First-principles data

DFT-r2SCAN gives SrO (Pm-3m) (remark: without LO-TO splitting) a highest optical phonon frequency at Γ of 127 cm-1. Experimentally, SrO (Fm-3m) has a highest zone-centre phonon of 224 cm⁻¹. DFT-PBEsol predicts that intermetallic VGa₃ (I4/mmm, No. 139) (remark: without LO-TO splitting) has a highest optical phonon frequency at Γ of 260 cm-1.